When Fe2OSe2 (space group Imm2) is calculated with r2SCAN meta-GGA, the average volume per atom is 23.1 Å3/atom.

We ran MACE-MPA-0 (machine-learned potential) on beta-elemental tin (space group I41/amd) and found that its average volume per atom is 28.4 Å3/atom. As measured, it has a volume of 27.05 Å³/atom (diffraction).